First-principles data

With r2SCAN+rVV10 with HSE06 band edges, we obtain for sulfur on the molybdenum site in WMoS₄ in No. 187 (at the chemical potential limit most favorable to the defect) (remark: further charges may be stable) a formation energy ΔE_f with the Fermi level at the center of the bandgap of 3.45 eV.

With r²SCAN, we obtain for Sc2TiRu2 in Cmmm an interband ε_2 at 3 eV of 21 and an interband ε_2 at 5 eV of 11.

Calculations on an interstitial hydrogen atom in TlGeS₂ in No. 62 (at the chemical potential limit most favorable to the defect) with r2SCAN+rVV10 with HSE06 band edges yield a formation energy ΔE_f with the Fermi level at the center of the bandgap of 0.81 eV.

With r2SCAN with spin–orbit coupling, we obtain for conduction electrons in γ-PbGe₄O₉ a Seebeck coefficient at 900 K and a carrier concentration of 1e+18 cm⁻³ of -758 uV/K, a Seebeck coefficient at 900 K and a carrier concentration of 1e+19 cm⁻³ of -560 uV/K, a Seebeck coefficient at 900 K and a carrier concentration of 1e+20 cm⁻³ of -361 uV/K and a Seebeck coefficient at 900 K and a carrier concentration of 1e+21 cm⁻³ of -162 uV/K.

Calculations on Gd₂YPt₂CuIn₃ in No. 38 with r²SCAN yield a Fermi-level DOS projected onto Gd 5d orbitals (per eV per Gd atom) of 0.77, a Fermi-level DOS projected onto Gd 4f orbitals (per eV per Gd atom) of 0.041, a Fermi-level DOS projected onto Y 4d orbitals (per eV per Y atom) of 0.76, a Fermi-level DOS projected onto Pt 5d orbitals (per eV per Pt atom) of 0.18, a Fermi-level DOS projected onto Cu 3d orbitals (per eV per Cu atom) of 0.070 and a Fermi-level DOS projected onto In 5s orbitals (per eV per In atom) of 0.034.

With r2SCAN+rVV10, we obtain for Sn₂SiS₄ in No. 14 a convex hull distance ΔE_hull of 4 meV atom⁻¹, a cohesive energy (E_coh) of 4.06 eV atom⁻¹, a theoretical density of 3.71 g/cm^3 and a formation enthalpy with spin-orbit coupling of -0.614 eV atom⁻¹. In the lab, it shows a density of 3.869 g/cm³ (monoclinic, X-ray density).

Calculations on CsTa4S8 in R-3m with r2SCAN+rVV10 yield a reflectivity at 450 nm of 12 %, a reflectivity at 550 nm of 36 %, a reflectivity at 633 nm of 46 % and a reflectivity at 650 nm of 47 %.

With r²SCAN, we obtain for IrPt₂Zn₅ in No. 139 an electronic density of states at the Fermi level N(E_F) of 0.30 per eV per atom.

With r²SCAN, we obtain for SnNb₂O₆ in No. 15 (-1.2% axial strain in the [100] direction) a mean atomic volume of 13.0 Å³ per atom. As measured, unstrained SnNb2O6 (C2/c) has a volume of 12.87 Å³/atom (diffraction).

With r2SCAN+rVV10, we obtain for FeTiTe₃ in No. 11 a K/μ of 1.66, a P-wave velocity V_P of 2.74 km s⁻¹, a transverse acoustic velocity of 1.58 km s⁻¹, an average sound velocity of 1.76 km s⁻¹, a T_D of 174 K and a lower limit of lattice thermal conductivity of 0.36 W m⁻¹ K⁻¹.

With r²SCAN, we obtain for CaAuZn₂ in No. 63 a compression modulus of 70 GPa.

With r²SCAN, we obtain for Rb₂Na₂MgZn₃As₄ in No. 42 a lowest optical phonon frequency at Γ (imaginary shown as negative) of 69.31 cm^-1.

Calculations on Sc12Fe6Bi in Im-3 with r²SCAN yield an enthalpy of formation of -0.08 eV atom⁻¹.

Calculations on Tl3NpCl6 in P21/c with r2SCAN+rVV10 yield a convex hull distance ΔE_hull of 37 meV atom⁻¹, a cohesive energy (E_coh) of 3.69 eV atom⁻¹, a theoretical density of 5.62 g/cm^3 and a formation enthalpy with spin-orbit coupling of -1.626 eV atom⁻¹.

With HSE06, we obtain for F on N's site next to S on N's site in wurtzite GaN in P63mc an E_b (p-type limit, E_F = E_v, energy cost of separating the pair) of -0.87 eV, an E_b (E_F = E_v + E_g/2, energy cost of separating the pair) of -0.87 eV, an E_b (n-type limit, E_F = E_c, energy cost of separating the pair) of 0.85 eV and an E_b (neutral pair from neutral constituents, energy cost of separating the pair) of 0.85 eV.

Calculations on Pb₅SnSe₆ in No. 12 with r2SCAN+rVV10 yield a Pb 6s electron count per atom (filled states) of 1.9, a centroid of the occupied Pb 6s PDOS (E_VBM = 0) of -7.86 eV, a Pb 6p electron count per atom (filled states) of 1.6, a Sn 5s electron count per atom (filled states) of 1.9, a centroid of the occupied Sn 5s PDOS (E_VBM = 0) of -5.94 eV and a Sn 5p electron count per atom (filled states) of 1.7.

With r2SCAN and HSE06, we obtain for PtScF₆ in No. 2 a static ε_r of 6.8.

With HSE06, we obtain for C7H7N3 in Pca21 a calculated smallest direct band-gap energy E_g,dir of 3.26 eV and a calculated SOC-corrected band gap of 3.26 eV.

With MACE-MPA-0 (machine-learned potential), we obtain for AgNi₂VS₄ in No. 111 (remark: without LO-TO splitting) a highest-frequency Γ mode without LO–TO splitting of 367 cm^-1.

Calculations on Sc₃RhPt₂Ga₃ in No. 189 with r²SCAN (remark: metallic, and in good metals electrons carry most of the heat) yield a K/μ of 2.92, a P-wave velocity V_P of 4.61 km s⁻¹, a transverse acoustic velocity of 2.23 km s⁻¹, an average sound velocity of 2.51 km s⁻¹, a T_D of 291 K and a lower limit of lattice thermal conductivity of 0.77 W m⁻¹ K⁻¹.

Calculations on interstitial H in BaY2Te4 in Pnma with r2SCAN+rVV10 with HSE06 band edges yield a charge-state transition level (+/-) referenced to the VBM of 0.70 eV and a charge-state transition level (+/-) under the CBM of 0.71 eV.

Calculations on YPtGa₃ in No. 107 with r²SCAN yield an unscreened Drude plasma energy of 5.22 eV, a minimum Drude plasma frequency over polarization directions of 5.03 eV, a lowest bulk plasmon energy of 14.54 eV, a quasi-static Q_LSPR (−ε_1/ε_2) at 633 nm of 0.20, an opaque-surface solar absorptance α_sol of 38 % and a T_vis of a 10 nm film of 22 %.

Calculations on InGaS₂ in No. 160 (+1% axial strain in the [0001] direction) with HSE06+D3(BJ) yield a lowest optical phonon frequency at Γ (imaginary shown as negative) of 23.66 cm^-1.

With r²SCAN, we obtain for the (01-15) surface of Nb3Mo13 in R-3m a surface energy of 3.21 J m-2.

Calculations on the tetragonal SnO₂ (110)/hexagonal CdS (101̄0) interface with r2SCAN+rVV10 with HSE06 band edges yield a hole barrier from the film into the substrate of -1.53 eV and an electron barrier from the substrate into the film of -0.867 eV.

With PBEsol, we obtain for Al₂PBi in No. 122 (remark: without LO-TO splitting) a highest-frequency Γ mode without LO–TO splitting of 418 cm^-1.

Calculations on ScMg₂Hf in No. 99 with r²SCAN yield a calculated SOC-corrected band gap of 0.00 eV.

With r²SCAN, we obtain for perovskite CdHfO₃ a mean atomic volume of 12.4 Å³ per atom.

Calculations on aluminum incorporated on the zinc sublattice next to nitrogen incorporated on the oxygen sublattice in InGaZnO₄ in No. 10 (long-range-ordered alloy) with r²SCAN yield a metastable charge-state transition level (4+/3+) referenced to the VBM of -0.81 eV, a metastable charge-state transition level (3+/2+) referenced to the VBM of -0.55 eV and a metastable charge-state transition level (2+/+) referenced to the VBM of -0.67 eV.

With PBEsol, we obtain for TiNb6In in Amm2 (at 1.5 GPa) a mean atomic volume of 17.6 Å³ per atom.

Calculations on BiGeTe₃ in No. 162 (temperature: 600, bands: hse06, carriers: electrons, doping: 19) with phonons at Γ and the response to a field (r2SCAN+rVV10) yield a total (electronic + ionic) dielectric constant passed to AMSET of 28.4 and a polar phonon effective energy ħω_eff of 14 meV.

With r²SCAN, we obtain for Pt₂Ge in No. 129 an unscreened Drude plasma energy of 3.33 eV, a minimum Drude plasma frequency over polarization directions of 2.64 eV, a lowest bulk plasmon energy of 16.25 eV, a quasi-static Q_LSPR (−ε_1/ε_2) at 633 nm of 0.13, an opaque-surface solar absorptance α_sol of 42 % and a T_vis of a 10 nm film of 25 %.